| Crystal | Symmetry | System | Method | Remark | Net moment [μB/atom] | lab value |
|---|---|---|---|---|---|---|
| Al5SbTe2 | I-42m | - | r2SCAN+rVV10 | - | 0.00 | - |
| Mn8Ta3W | P1 | - | DFT (r2SCAN) | - | 0.13 | - |
| Ba2Mn2Ni5ZnGe2As2 | I4/mmm | - | DFT (r2SCAN) | - | 0.00 | - |
| Ca2Ge3Pt4V | P-4m2 | - | DFT (r2SCAN) | - | 0.00 | - |
| Ga2N4Sr3 | Pnna | - | hybrid DFT (HSE06) | - | 0.00 | - |
| CuNaTe | P63/mmc | - | DFT (r2SCAN) | - | 0.00 | - |
| In2K2MnO6 | C2/m | - | r2SCAN+U | - | 0.00 | - |
| Cl6Cu2Mo | R-3 | -0.75% biaxial strain in the (0001) plane | r2SCAN+D3(BJ) | - | 0.22 | - |
| Hg3K4Na2PbSn2 | Cmcm | - | r2SCAN+rVV10 | - | 0.00 | - |
| B2Cr2Ru5Si | P4/mbm | - | DFT (r2SCAN) | - | 0.00 | - |
| CeY2S3 | Immm | - | DFT (r2SCAN) | - | 0.00 | - |
| NiIrPt6 | I4/mmm | - | DFT (r2SCAN) | - | 0.28 | - |
| CrLaP2Ru | I-4m2 | - | DFT (r2SCAN) | - | 0.00 | - |
| Tl2UI4F2 | C2/m | - | r2SCAN+U | - | 0.22 | - |
| TiSiS | P4/nmm | - | r2SCAN+rVV10 | - | 0.00 | - |
| Fe2Pr | Fd-3m | - | DFT (r2SCAN) | doubtful: the run may have ended in a false, metastable or unconverged electronic or spin state | 1.99 | - |
| IrLiNa2O4 | P2/m | - | DFT (r2SCAN) | - | 0.00 | - |
| AuPt2Sb4YZr2 | Cc | - | DFT (r2SCAN) | - | 0.00 | - |
| Ir4La9O24Rb | I4/m | - | DFT (r2SCAN) | - | 0.00 | - |
| AcAlO6Pu | P312 | - | r2SCAN+U | - | 0.22 | - |
| Zn2W3O8 | R3m | - | r2SCANh | - | 0.00 | - |
| CoFe3MnNi3 | I4mm | - | DFT (r2SCAN) | - | 1.98 | - |
| Ca2CoSi | R3m | - | r2SCAN+rVV10 | - | 0.00 | - |
| HgO28Ru8Tl7 | R-3m | - | DFT (r2SCAN) | the magnetic order is undecided | 0.00 | - |
| NpS4Sr2 | Pbam | - | r2SCAN+rVV10 | - | 0.43 | - |
| Al2N4SnZn | P-42m | - | DFT (r2SCAN) | - | 0.00 | - |
| CuFeO2 | I-4m2 | - | r2SCAN+U | - | 0.00 | CuFeO2 (delafossite, rhombohedral, R-3m): saturation moment per atom 1.25 μB (powder, in a saturating field, 8 K, pulsed-field magnetization) |
| Bi2Ge3Se6 | R-3m | - | r2SCAN+D4 | - | 0.00 | - |
| La2SnTe | Cmcm | - | DFT (r2SCAN) | - | 0.00 | - |
| A-type dicerium trioxide | - | - | revTPSS | - | 0.40 | - |
| BaLa4Cr4TiO15 | C2/c | - | r2SCAN+U | - | 0.00 | - |
| BaNpO6Pd | P-31c | - | DFT (r2SCAN) | - | 0.11 | - |